DFT results

LaPdSb (P63mc) | r²SCAN+rVV10 | permittivity at 633 nm (ε1): 1.9 | permittivity at 633 nm (ε2): 22
Li₈Mn₂Fe₂O₁₁ (P1) | r²SCAN+U shifted to the HSE06 gap | refractive index at 589 nm (at 25° from a): 2.08 | refractive index at 589 nm (at 12° from b): 2.22 | refractive index at 589 nm (at 40° from c): 2.26
HfZr (C2/m) | r2SCAN | volume: 22.9 Å³ per atom
Sc₂Br₂Cl (C2/m) | r²SCAN+rVV10 shifted to the HSE06 gap | refractive index at long wavelengths: 2.63 | electronic permittivity: 6.89 | refractive index at 589 nm: 1.75 | birefringence at long wavelengths: 0.113 | birefringence at 589 nm: 0.569 | onset of direct absorption at 1 per μm: 1.31 eV
ZnVO₃(001) slab (Pnma), slab thickness = 10.1 Å | r2SCAN | mean distance to the nearest neighbour: 1.865 Å | distance between the film's outermost nuclei: 9.314 Å | shortest distance between two atoms: 1.668 Å
Ba₂MnZn₂As₂O₂ (I4/mmm), (001)-plane biaxial strain: -0.5% | PBEsol | net moment: 0.50 μB per atom
La2AuO4 (Cmce) | r2SCAN | states at the Fermi level: 0.081 per eV per atom
YU₂O₆ (Imm2) | r²SCAN+U | energy above hull: 15 meV/atom | density: 9.31 g/cm³
Cs₂InSb (P2₁/m), ε_[010] = -0.5%, uniaxial | RS-DDH | theoretical band gap: 0.95 eV
molybdenum trioxide (R3c), 300 K | r2SCAN | frequency below which heat is carried in 100 nm grains (50%): 98 cm-1 | frequency below which heat is carried in 100 nm grains (90%): 321 cm-1
ZnAl₂Te₂Se₂ (P1) | r²SCAN+rVV10 and r²SCAN | electron Frohlich coupling: 0.448 | electron polaron binding: 15 meV | electron polaron mass: 0.27 m_e | hole Frohlich coupling: 0.835 | hole polaron binding: 28 meV | hole polaron mass: 0.82 m_e
BaFeRhP2 (I-4m2) | MACE-MPA-0 (machine-learned potential) | energy of formation: -0.86 eV per atom
CaZn₂Sb₂(101̄2) slab (P3̄m1), Sb-terminated, with Zn beneath | r²SCAN+rVV10 | theoretical gap at face: 0.15 eV
CaSn₂O₄ (Imma) | r²SCAN shifted to the HSE06 gap | refractive index at long wavelengths: 2.14 | electronic permittivity: 4.59 | refractive index at 589 nm: 2.30 | birefringence at long wavelengths: 0.077 | birefringence at 589 nm: 0.134 | onset of direct absorption at 1 per μm: 2.70 eV
pyrochlore Lu₂V₂O₇, FM state | r²SCAN-L | density of states within about 0.4 eV of the Fermi level: 0.287 states/eV per atom | spin polarisation near the Fermi level: 99.31 % | largest spin moment on one atom: 0.990 μB [measured: Lu2V2O7 (Fd-3m): ordered moment = 0.95 μB (powder, for V, 5 K, SQUID saturation moment per V)]
delafossite silver aluminate (R3̄m), under 12 GPa pressure | HSE06+BSE | binding energy of the lowest direct exciton: 0.413 eV | energy of the lowest bright exciton: 3.863 eV | refractive index at 589 nm with excitons: 2.478
SrCaCdBi₂ (Cmc2₁) | r²SCAN+rVV10 | energy above hull: 24 meV/atom | cohesive energy: 2.94 eV/atom | density: 6.54 g/cm³ | formation energy with spin-orbit coupling: -0.807 eV/atom
Mo0.5W0.5Te2 on PtSe2 | r²SCAN+rVV10 with HSE06 band edges | electron barrier from the lower sheet into the upper: 0.327 eV
a-HfO₂/MnV interface | r2SCAN (remark: a learned potential made the glass; this method failed a lab check: effective work function on HfO₂) | effective work function: 3.839 eV
Pd₆AuIn (P6̄m2) | r2SCAN | colour CIELAB (L*): 81 | colour CIELAB (a*): 1 | colour CIELAB (b*): 6 | colour CIELAB (C*): 6
I-copper tungsten sulfide | r²SCAN + spin-orbit coupling | undoped conductivity over relaxation time (a, 900 K): 0.00071 ×10¹⁸ per Ω m s | undoped conductivity over relaxation time (c, 900 K): 0.00027 ×10¹⁸ per Ω m s
Cu2Ta3S6 (Cmc21) | r2SCAN | states at the Fermi level per eV per atom of its element (Cu 3d): 0.13 | states at the Fermi level per eV per atom of its element (Ta 5d): 0.63 | states at the Fermi level per eV per atom of its element (S 3p): 0.087
Ag₂Au₈Ge (P4/mmm) | r2SCAN (remark: metallic, and in good metals electrons carry most of the heat) | bulk over shear modulus: 5.81 | longitudinal sound speed: 3.15 km/s | transverse sound speed: 1.18 km/s | mean sound speed: 1.34 km/s | Debye temperature: 152 K | minimum lattice thermal conductivity: 0.45 W/(m K)
AcHIBr (R3m) | r²SCAN+rVV10 | mean Bader basin volume (Ac): 24.1 Å³ | mean Bader basin volume (H): 10.0 Å³ | mean Bader basin volume (I): 47.0 Å³ | mean Bader basin volume (Br): 38.7 Å³
Sc₄V₂₃HgGe₂₄ (C2) | r2SCAN | density: 6.88 g/cm³ | energy above competing phases: 42 meV/atom | cohesive energy: 4.59 eV/atom | states at Fermi level: 0.34 per eV per atom
A15 trimolybdenum silicide (Pm3̄n) | r2SCAN | states at the Fermi level per eV per atom of its element (Mo 4d): 0.51 | states at the Fermi level per eV per atom of its element (Si 3p): 0.11
LiBa₄AgC₂O₁₀ (I4̄2m) | r2SCAN (remark: without LO-TO splitting) | top optical phonon: 1430 cm⁻¹
Sr₃Ca₅ (P4mm) | r2SCAN | volume: 47.9 Å³ per atom
MgCd₄S₂Se₃ (Cm), Zn_Cd (site 2 of 4), substituted fraction x = 1/12 | optB88-vdW (remark: doubtful: it includes the strain energy of another functional's geometry) | substitution energy: -0.15 eV
V₃P₂ (P4/m) | r2SCAN | mean Bader basin volume (V): 10.0 Å³ | mean Bader basin volume (P): 17.8 Å³
InMnF3 (C2/m) | HSE06 (remark: not the ground state) | volume: 18.9 Å³ per atom
BaSr₂Mg (P4mm), at the lattice parameters of BaSr₂Zn | r2SCAN | resistivity times mean free path, ρλ (in the basal plane): 25.13 10⁻¹⁶ Ω m² | resistivity times mean free path, ρλ (along c): 24.37 10⁻¹⁶ Ω m²